## ordered Pd4Te0.5S0.5 (P-4), -1.6% biaxial strain in the (001) plane
CHGNet 0.3.0 (machine-learned potential) results
energy relative to the unstrained cell: 1.928 meV/atom
mean in-plane stress, positive in tension: -1.158 GPa

## ZrV2SeS5 (Cm)
rev-vdW-DF2 results
energy of formation: -1.1 eV/atom

## MnP4 (Cc), S_P defect, site 4a at 0.2 0.25 0.44
r2SCAN with HSE06 band edges results
remark: further charges may be stable
transition level above valence band (+1/0): 1.08 eV
transition level below conduction band (+1/0): 0.64 eV

## zinc-blende GaP (F-43m), S on P's site next to Te on P's site
r2SCAN results
lowest energy found relative to the nearest pair (charge +2, 5.45 Å apart): -0.08 eV

## RuNb5Si2 (P-4m2)
r2SCAN results
density of states within about 0.4 eV of the Fermi level: 0.490 states/eV per atom

## antiperovskite InTi3N, N 1s core level, reference: TiN, in space group 225
r2SCAN results
binding energy from the Fermi level: 397.26 eV
binding energy shift: 0.09 eV
initial state part of the shift: 0.05 eV
screening part of the shift: 0.04 eV

## cubic SnF3 (111) grown on cubic Cu2O (111)
r2SCAN+rVV10 results
work of separation: 0.65 J/m²
shortest distance across: 1.94 Å
interface dipole: -0.31 eV

## VB/ZnO (0001) interface
r2SCAN results
interface energy: -0.59 J/m²

## LiMnO4·3H2O (P63mc), electrons
r2SCAN + SOC results
remark: The electrons are so heavy that they may hop rather than move in bands, which the calculation assumes
Seebeck coefficient at 300 K (doping 1e+18 per cm³): -860 μV/K
Seebeck coefficient at 300 K (doping 1e+19 per cm³): -662 μV/K
Seebeck coefficient at 300 K (doping 1e+20 per cm³): -464 μV/K
Seebeck coefficient at 300 K (doping 1e+21 per cm³): -268 μV/K

## MoAlSc2O6 (R3)
r2SCAN+U results
electron mass (in the ab plane): 3.9 m_e
electron mass (along c): 5.0 m_e

## Au3Cu2Sr (P6/mmm)
r2SCAN results
volume: 19 Å³/atom

## ZnIrRhTi (F-43m), (100)-oriented surface, outermost layer RhIr, subsurface TiZn and, on the other side, outermost layer TiZn, subsurface RhIr
r2SCAN results
mean surface energy: 2.84 J/m²
mean tensile surface stress averaged over directions: 2.6 N/m

## GeP2Se6 (R3), at 300 K
r2SCAN+rVV10 results
cubic forces at classical thermal displacements percent of harmonic: 17
four phonon percent of heat carrying phonons scattering: 8
tunnelling percent of conductivity: 3

## B27-TiB
PET-OMATPES (a learned potential that was trained on r2SCAN), at its own relaxed structure and not DFT's results
volume: 11 Å³/atom
experiment: volume 10.67 Å³/atom (diffraction)

## Sn3BaTe4 (Cmmm), holes
HSE06 + SOC results
highest power factor over relaxation time (300 K): 23 ×10¹⁰ W/(m K² s)
highest power factor over relaxation time (600 K): 52 ×10¹⁰ W/(m K² s)
highest power factor over relaxation time (900 K): 69 ×10¹⁰ W/(m K² s)

## Pa3UO8 (R-3m)
r2SCAN results
net moment: 0.4 μB/atom

## YNi3Rh2 (Cmmm)
r2SCAN results
elastic constant (C44): 81.4 GPa
elastic constant (C55): 71.1 GPa
elastic constant (C66): 71.1 GPa

## PdC10N2H10Cl4 (C2/m)
r2SCAN+rVV10 shifted to the HSE06 gap results
refractive index at 589 nm (at 9° from a): 1.68
refractive index at 589 nm (along b): 2.13
refractive index at 589 nm (nearly perpendicular to the ab plane): 2.21

## VAgSb (P4/nmm)
r2SCAN results
bulk modulus: 74 GPa

## Al5Ni2Nd (Immm)
r2SCAN results
shear modulus: 67 GPa
Young's modulus: 166 GPa

## NbWVO9 (P3m1)
r2SCAN results
net moment: 0.2 μB/atom

## Ni14FeTi (P4/mmm)
r2SCAN results
mean Bader basin volume (Ti): 8.7 Å³
mean Bader basin volume (Fe): 10.0 Å³
mean Bader basin volume (Ni): 11.1 Å³

## V3GeN (Cmcm), no spin
r2SCAN results
density: 6.78 g/cm³
cohesive energy: 5.34 eV/atom
states at Fermi level: 0.737 per eV per atom

## amorphous Si79H21 at 2.302 g/cm³
r2SCAN+rVV10 results
remark: a learned potential made the glass; this method failed its lab check; its conductivities tend to be low
Allen-Feldman thermal conductivity (100 K): 0.386 W/(m K)
Allen-Feldman thermal conductivity (150 K): 0.501 W/(m K)
Allen-Feldman thermal conductivity (200 K): 0.570 W/(m K)
Allen-Feldman thermal conductivity (250 K): 0.613 W/(m K)
Allen-Feldman thermal conductivity (400 K): 0.671 W/(m K)
Allen-Feldman thermal conductivity (500 K): 0.688 W/(m K)

## PrKTe2 (R-3m)
r2SCAN+rVV10 results
shear modulus: 19 GPa
Young's modulus: 46 GPa

## K6Br3Cl2F (C2/m)
HSE06 results
calculated band gap: 5.7 eV

## MnCe2Rb3S6 (C2/m)
r2SCAN+rVV10 results
nearest neighbours (Mn–S): 2.71 Å
nearest neighbours (Ce–S): 2.79 Å
nearest neighbours (Rb–S): 3.29 Å

## Cr4SrSe8 (R-3m), at 300 K
r2SCAN+rVV10 results
median free path (heat carriers): 28 nm
median speed (heat carriers): 2.0 km/s
median lifetime (heat carriers): 13 ps

## Pt2NiMg8 (C2/m)
r2SCAN results
mean Bader charge (Mg): 1.47 e
mean Bader charge (Ni): -3.86 e
mean Bader charge (Pt): -3.93 e

## Rb2GeSi3O9 (P63/m), at 600 K
r2SCAN results
cubic forces at classical thermal displacements percent of harmonic: 20
four phonon percent of heat carrying phonons scattering: 16
tunnelling percent of conductivity: 30

## Li2K2SSe (P4mm), V_Li (q = 0) defect, 24-atom cell
HISS results
calculated widest gap near the Fermi level: 3.555 eV
calculated gap between filled and empty levels: 0.304 eV
net spin moment of the cell: 1 μB
largest spin moment on one atom: 0.301 μB

## Ru2Si/Si (001) interface, with interfacial Ti
r2SCAN results
interface energy: -0.46 J/m²